Computed values

Within r2SCAN, Ni3Sn (space group P6_3/mmc) is found to have an E_hull of 8 meV per atom, an energy of cohesion of 4.43 eV per atom, a total density of states (TDOS) at EF of 0.51 per eV per atom, a bare Sommerfeld coefficient of 4.80 mJ/(mol K²), a density ρ of 9.77 g/cc and a formation energy with SOC of -0.126 eV per atom. As measured, Ni3Sn (P63/mmc) has a Sommerfeld coefficient of 9 mJ/(mol K²) (from the heat capacity, on a polycrystal) and a formation enthalpy of -24.6 kcal/mol (MgCd3 type, 298 K).